Calculated properties

We ran HSE06 on Ba2NiRhO6 (Fm-3m) and found that its site magnetic moment (max.) is 1.75 μB and its magnetization is 0.46 T.
When ZnIn2SnTe4 (P3m1) is calculated with r²SCAN+rVV10, the static dielectric constant ε0 is 16.0.
We ran r2SCAN on Sr2Rh3As (R-3m) and found that its cell volume per atom is 18.9 Å³ per atom.
We ran r²SCAN+rVV10 on Ti2Si2N5 (P-3m1) and found that its theoretical density is 3.90 g/cm3, its cohesive energy Ec is 6.36 eV per atom and its DOS(EF) is 0.139 per eV per atom.
We ran PBE+D3(BJ) on perovskite potassium magnesium hydride (ε_[111] = -2.25%, uniaxial) and found that its harmonic mean of the directional hole effective masses is 0.681 m_e, its E(ε) − E(0) is 1.966 meV atom⁻¹ and its σ (uniaxial, tension positive) is -2.157 GPa.
We ran r²SCAN, from the optical spectrum on Li2Mg2In (R-3m) and found that its free-carrier plasma energy is 5.53 eV.
When PaOF3 (R-3c) is calculated with r2SCAN, the theoretical density is 7.94 g/cm3 and the cohesive energy Ec is 6.35 eV per atom.
When CdPdF6 (R-3) is calculated with PET-OMAD-S (machine-learned potential), the cell volume per atom is 13.7 Å³ per atom. When CdPdF6 (R-3) is measured, the volume is 13.40 Å³/atom (diffraction).
When BN (F-43m) (+2.4% uniaxial strain along [001]) is calculated with PBEsol, the cell volume per atom is 6.0 Å³ per atom. In experiments on unstrained BN (F-43m), the volume is 5.91 Å³/atom (diffraction).
We ran PBE on KRhPb3 (Pm-3m) and found that its total magnetic moment per atom is 0.00 μ_B/atom.
We ran r2SCAN on NaIrSnH6 (F-43m) and found that its theoretical density is 5.74 g/cm3, its signed distance to the hull of all other phases (positive above) is 94 meV atom⁻¹ and its cohesive energy Ec is 2.96 eV per atom.
We ran a switching path (energies and Berry phases in r²SCAN+rVV10) on K2NbOBr5 (Imm2) and found that its intrinsic coercive field is 9.8 MV/cm.
When Ta4CoRu3 (Im-3m) is calculated with r2SCAN, the theoretical density is 14.56 g/cm3, the cohesive energy Ec is 7.23 eV per atom and the DOS(EF) is 0.81 per eV per atom.
When Cs2Sn2BrCl5 (Pc) is calculated with r²SCAN+rVV10, the theoretical density is 3.71 g/cm3, the signed distance to the hull of all other phases (positive above) is 2 meV atom⁻¹ and the cohesive energy Ec is 3.31 eV per atom.
We ran LDA on a 2D sheet of MoSeTe (strained +2.4% along both in-plane axes) and found that its VBM depth below vacuum is 5.42 eV.
We ran PBEsol0 on YPdBi (F-43m) (on the lattice of YNiBi) and found that its calculated band gap Eg is 1.05 eV. In the lab, unstrained YPdBi (F-43m) shows a band gap of 0.1 eV (4.6 K, scanning tunnelling spectroscopy).
We ran r²SCAN+rVV10 on beta-platinum(II) iodide (P2_1/c) (spin polarization neglected) and found that its shear modulus μ is 11 GPa and its Young's modulus is 28 GPa.
When Ca2Y5As5 (I4/mmm) is calculated with a learned potential, which relaxed it where DFT didn't, the average atomic volume at the MLIP-relaxed geometry is 27.60 Å³ per atom, the formation energy (MLIP relaxation, no DFT) is -1.441 eV per atom and the distance to the convex hull for the structure optimised solely with a machine-learnt potential is 38 meV atom⁻¹.
We ran r2SCAN on Co9Ni7H4 (Cmmm) (remark: the magnetic order is undecided) and found that its site magnetic moment (max.) is 2.05 μB, its magnetization is 1.24 T, its spin polarization ratio at the Fermi energy (absolute value) is 61 % and its E(lowest non-FM order) − E(FM) is 0.0 meV per magnetic atom.
When KZr3C2O2 (R-3m) (wavelength: 633, thickness: 10) is calculated with PBEsol, the smallest eigenvalue of the plasma frequency tensor is 0.38 eV, the optical transmission window width above the lowest-energy plasmon is 0.06 eV, the spectral reflectance at 633 nm is 40 %, the plasmonic quality factor −ε1/ε2 at 633 nm is 0.01, the CIELAB L* is 57 and the CIELAB a* is 17.
We ran r2SCAN on Mn2RhHg (I4/mmm) and found that its total magnetic moment per atom is 0.00 μ_B/atom.
We ran HSE06 on CaI2O8 (P2) and found that its calculated band gap Eg is 3.39 eV.
When MnCrO4 (manganese chromate) (P-1) is calculated with r²SCAN+U, the cell volume per atom is 9.4 Å³ per atom. As measured, MnCrO4 (Cmcm) has a volume of 12.84 Å³/atom (298 K, diffraction).
We ran r²SCAN+rVV10 on SrZrP2 (R-3m) and found that its calculated band gap Eg is 0.00 eV.
We ran r2SCAN on Zr2Pt (I4/mcm) and found that its total magnetic moment per atom is 0.00 μ_B/atom.
When PrBiOSe2 (P4/nmm) is calculated with r²SCAN+rVV10 (remark: 4f levels left out), the calculated band gap Eg is 0.85 eV.
When half-Heusler TbPtSb is calculated with PBE, the cell volume per atom is 24.3 Å³ per atom.
When In2AlN2As (I-4m2) is calculated with PBEsol, the calculated band gap Eg is 0.00 eV.
When HfTaNb2C4 (P4/mmm) is calculated with PBEsol, the average DOS within approximately ±0.2 eV of the Fermi level is 0.309 states/eV per atom, the polycrystalline shear modulus in the Voigt-Reuss-Hill approximation is 220.1 GPa, the polycrystalline Young's modulus (Hill) is 533.8 GPa, the c11 is 692.7 GPa, the c12 is 118.8 GPa and the c13 is 117.7 GPa.
When ZrTa2WC4 (Cmmm) ((010) biaxial strain, ε = +2%) is calculated with PW91, the average DOS within approximately ±0.2 eV of the Fermi level is 0.326 states/eV per atom.
When CsCl-type NdCd is calculated with r2SCAN (remark: 4f moments left out), the total magnetic moment per atom is 0.26 μ_B/atom.
When MnH3AsO6 (P1) is calculated with r²SCAN+rVV10, the calculated smallest valence-to-conduction band separation at the same k-point is 2.57 eV.